Simulation summary

| compound | symmetry | system | expt. | functional | remark | result |
|---|---|---|---|---|---|---|
| Hf2ZrPtSe7Te | Pm | - | - | r2SCAN+D3(BJ) | - | ρ 7.369 g/cm^3; average nearest-neighbor distance ⟨dNN⟩ 2.622 angstrom; cell length a 6.418 angstrom; b lattice parameter 3.772 angstrom; c lattice constant 12.33 angstrom; cell angle beta (conventional cell) 91.47 ° |
| HfSnSe3 | R3m | - | - | HSE06 hybrid DFT | - | calculated bandgap 0.13 eV |
| TiMn₂Al₅ | I4/mmm, no. 139 | - | - | r2SCAN + spin-orbit coupling | - | spin magnetization 0.56 T |
| ErPdSn | P-62m, no. 189 | - | ErPdSn (Pnma): ordered moment 9 μB (for Er, at 1.5 K) | r2SCAN meta-GGA | - | DOS near EF (about ±0.2 eV) 1.241 states/eV per atom; degree of spin polarisation around EF -71.29 %; highest spin moment of any atom 2.826 μ_B |
| FeRhF₆ | P-31c, no. 163 | - | - | r2SCAN+U | - | shortest Fe–F distance 1.94 angstrom; shortest Rh–F distance 1.98 angstrom |
| La₅MgZn₆ | Immm, no. 71 | - | - | r2SCAN meta-GGA | - | product of resistivity and electron mean free path along the least favourable axis 28.5 ×10⁻¹⁶ Ω m²; charge-current spin polarization Pj -11 % |
| Cd2Zn3S4Se | R3m | - | - | DFT (PBEsol) | - | volume 21.9 Å³/atom |
| K₂CsNbO₄ | I-4, no. 82 | - | - | DFT (PBEsol) | - | static relative permittivity 6.2 |
| Pt₂Zn₃Sn₂ | P6₃/mmc, no. 194 | - | - | r2SCAN meta-GGA | - | D(EF) with spin-orbit interaction 0.26 per eV per atom |
| Ac₂InTe | Cmcm, no. 63 | (101) face | - | r2SCAN meta-GGA | - | E_surf 0.61 J m⁻² |
| BaMgAg₂ | Pmmn, no. 59 | - | - | r2SCAN meta-GGA | - | optical reflectivity R at 450 nm 62 %; optical reflectivity R at 550 nm 68 %; optical reflectivity R at 633 nm 70 %; optical reflectivity R at 650 nm 71 % |
| SbB3O6 | C2 | - | - | HSE06+BSE | - | exciton binding energy (lowest direct state) 0.936 eV; lowest bright exciton energy 4.881 eV; RI at 589 nm (incl. excitons) 1.973 |
| In₄GeSe₄ | Pa-3, no. 205 | - | - | r2SCAN+rVV10 | - | net magnetization 0.00 μB per atom |
| TiSn₄S₁₀ | P-3m1, no. 164 | - | - | HSE06 hybrid DFT | - | calculated bandgap 1.32 eV |
| Ca2ZnIn2 | Amm2 | - | - | r2SCAN meta-GGA | - | C44 34.4 GPa; C55 25.3 GPa; C66 30.9 GPa |
| Pd₃Ge | Pm-3m, no. 221 | - | - | r2SCAN meta-GGA | - | Drude plasma energy ħΩ_p 1.64 eV; √⟨v_F²⟩ 2.31 ×10⁵ m/s; figure of merit ρ0λ 49.5 ×10⁻¹⁶ Ω m² |
| CeMgRuRh | Pmmm, no. 47 | - | - | r2SCAN meta-GGA | - | shortest Ce–Ru distance 2.78 angstrom; shortest Mg–Rh distance 2.78 angstrom |
| amorphous Sb40S32Se28 | - | - | - | r2SCAN+rVV10 | a learned potential made the glass; its conductivities tend to be high | k_min(300 K) in the Cahill-Pohl model 0.28 W/mK; high-temperature limit of the Cahill-Pohl minimum thermal conductivity 0.29 W/mK; longitudinal wave velocity 2.36 km/s; transverse sound velocity 1.27 km/s |
| Ca₃ZnON₂ | P4/mmm, no. 123 | holes in the valence band | - | HSE06 + spin-orbit coupling | - | maximum power factor divided by relaxation time at room temperature 10 ×10¹⁰ W/(m K² s); maximum power factor divided by relaxation time at 600 K 24 ×10¹⁰ W/(m K² s); maximum power factor divided by relaxation time at 900 K 35 ×10¹⁰ W/(m K² s) |
| Hf₃C₂N | Immm, no. 71 | (103) face | - | r2SCAN meta-GGA | - | E_surf 1.77 J m⁻² |
| SrAgAl₂ | Cmcm, no. 63 | - | - | r2SCAN meta-GGA | - | imaginary part of the interband dielectric function at 0.5 eV 42; imaginary part of the interband dielectric function at 0.75 eV 36; imaginary part of the interband dielectric function at 1 eV 23; imaginary part of the interband dielectric function at 1.25 eV 18; imaginary part of the interband dielectric function at 1.5 eV 15; imaginary part of the interband dielectric function at 2 eV 14 |
| amorphous B70Si22Na8 oxide | - | - | - | r2SCAN+rVV10 | a learned potential made the glass | mean Born effective charge of boron 2.21 e; mean Born effective charge of sodium 1.11 e; mean Born effective charge of oxygen -1.54 e; mean Born effective charge of silicon 3.28 e |
| Ac₂RuO₅ | I4/m, no. 87 | - | - | HSE06 hybrid DFT | - | calculated Eg^dir 2.49 eV |
| RuS₂ (100)/SnO (001) interface | - | - | - | r2SCAN+rVV10 | - | separation work 1.36 J m⁻²; shortest interatomic distance across the interface 2.65 angstrom; interface dipole 1.14 eV |